Simulation summary

DFT-PBEsol predicts that Ni₄Pt₄Fe₅ in #87 (at 4 GPa) has a unit-cell edge length a of 9.375 Å, a lattice parameter c of 3.598 Å, a density of 13.59 g/cm³, a ⟨d_NN⟩ of 2.513 Å, a shortest center-to-vertex distance in the Pt coordination polyhedron of 2.519 Å and a first-shell Pt bond distance (max.) of 2.714 Å.
vdW-DF3-opt2 predicts that orthorhombic FeLuO₃ has a unit-cell edge length a of 5.588 Å, a b of 7.522 Å and a lattice parameter c of 5.168 Å. As measured, FeLuO3 (Pnma) has a = 5.215, b = 5.554, c = 7.564 Å (orthorhombic perovskite, Pbnm setting, powder XRD, on the paper's own axes).